Simulation summary

compound; space group; system; theory; remark; result; experiment
PdZnO2; R-3m, #166; -; r2SCAN; -; formation enthalpy -0.91 eV per atom; -
NaSbO2; C2/c, #15; -; PBEsol; -; conduction-band effective mass 0.40 m₀; -
CuTa3O8; Ibam, #72; -; r2SCANh, of the electrons alone, at long wavelengths; -; "Δn 0.083; n 2.342"; -
HfOsCoGa; F-43m, #216; at the lattice parameters of HfFeCoGa; r2SCAN; -; net spin moment 0.00 μB per atom; -
BaWN3; P21/c, #14; -; G0W0 with spin-orbit coupling; -; calculated band gap Eg 2.29 eV; -
Y11Ag4In9; Cmmm, #65; -; r2SCAN; -; formation enthalpy -0.55 eV per atom; -
CaMo2O4; Cmcm; -; r2SCAN+U; -; conduction-band effective mass 1.90 m₀; -
BaYZn2Ge2; P-3m1; -; r2SCAN; -; "reflectance at 450 nm 38 %; reflectance at 550 nm 46 %; reflectance at 633 nm 49 %; reflectance at 650 nm 50 %"; -
La2Mn2Ge2N; C2/m, #12; -; r2SCAN; -; "mean Bader atomic volume of lanthanum 21.9 Å³; mean Bader atomic volume of manganese 13.7 Å³; mean Bader atomic volume of germanium 25.9 Å³; mean Bader atomic volume of nitrogen 14.2 Å³"; -
MgZnSe2; I-42d; Zn vacancy; r2SCAN+rVV10 with HSE06 band edges; further charges may be stable; emission FWHM at room temperature for electron capture in charge state -1 0.40 eV; -
UGa3; Pm-3m, #221; -; r2SCAN; -; formation enthalpy -0.40 eV per atom; formation enthalpy = -153 kJ/mol (298.15 K, liquid gallium solution calorimetry)
CrSbSe3; Pnma, #62; temperature: 600 K; r2SCAN+rVV10; -; "a-axis κph within one 100 nm crystallite 0.58 W m-1 K-1; lattice thermal conductivity κL of an individual 100 nm crystallite along the b axis 1.8 W m-1 K-1; single-grain lattice thermal conductivity κl (c axis, 100 nm grain) 0.40 W m-1 K-1"; -
PbTa7O9; P4/mmm, #123; -; HSE06; -; "density of states N(E) averaged over approximately EF ± 0.4 eV 0.146 states/eV per atom; isotropic shear modulus μ (Hill approximation) 131.8 GPa; VRH-averaged elastic modulus E 334.1 GPa; elastic modulus C11 550.4 GPa; elastic modulus C12 115.7 GPa; elastic modulus C13 116.2 GPa"; -
ordered Sn0.375Ge0.625Se; Cm, #8; Cm ordering, 25% unlike pairs; rev-vdW-DF2; -; atomic volume 25.0 Å³/atom; -
Y2NiCoO6; R-3; -; r2SCAN+U; -; "average net Bader charge per Y atom 2.24 e; average net Bader charge per Ni atom 1.35 e; average net Bader charge per Co atom 1.66 e; average net Bader charge per O atom -1.25 e"; -
MnPd2O6; P-31m, #162; temperature: 600 K; r2SCAN+rVV10; -; "cubic anharmonicity of the forces at classical thermal amplitudes as a percentage of the harmonic term 18; percentage contribution of four-phonon processes to the scattering of heat-carrying phonons 7; off-diagonal contribution to lattice thermal conductivity in percent 1"; -
Y4N2Te3; C2/m, #12; -; r2SCAN+rVV10; -; formation enthalpy -1.76 eV per atom; -
BaMgZnGe2; I-4m2; -; r2SCAN; -; "elastic shear modulus 38.6 GPa; elastic modulus 93.3 GPa; lateral contraction ratio ν 0.21; density ρ 5.36 g/cm³; B 53.0 GPa; elastic anisotropy (universal index) 0.24"; -
AgBiTe2; P4/mmm; -; MS2; -; "density of states N(E) averaged over approximately EF ± 0.4 eV 0.453 states/eV per atom; ΔE relative to R-3m 104.1 meV per atom"; -
Ga6P5As; C2, #5; -; PET-OMAD-S (machine-learned potential); -; compression modulus 75 GPa; -
Cs2LiInCl6; P-3m1; +1.5% uniaxial strain along [1-100], other dimensions held; HSE06; -; lowest ω_opt(Γ) (< 0 if imaginary) 28.17 cm⁻¹; -
Ta4NiGe; P4/mcc, #124; -; r2SCAN; -; "real relative permittivity (n² − k²) at 633 nm 6.7; imaginary part of the relative permittivity at 633 nm 25"; -
V2S3; P-1, #2; -; HSE06; -; calculated direct gap Eg^dir 0.32 eV; -
LaAuSi2; R-3m, #166; -; AM05; -; "density of states N(E) averaged over approximately EF ± 0.2 eV 0.203 states/eV per atom; average Fermi velocity 4.951 10⁵ m/s"; -